[DFT (r2SCAN)] Ga₉Cu₂Y₃ (Immm): free-carrier plasma energy without interband screening = 4.26 eV, lowest bare plasma energy over all polarisations = 3.61 eV, ħω of the lowest plasmon = 14.49 eV, percentage of solar radiation absorbed by an opaque slab = 38 %, VLT (10 nm film) = 16 %, hyperbolic window width = 0.00 eV
[DFT (r2SCAN)] L12 SnNi₃: lattice parameter a = 3.688 Å, ρ = 9.757 g/cm3, nearest-neighbor distance averaged over all atoms = 2.608 Å, average bond length from Ni to its 12 closest atoms = 2.608 Å; vs measured: a = 3.734 Å (single crystal, single-crystal X-ray diffraction)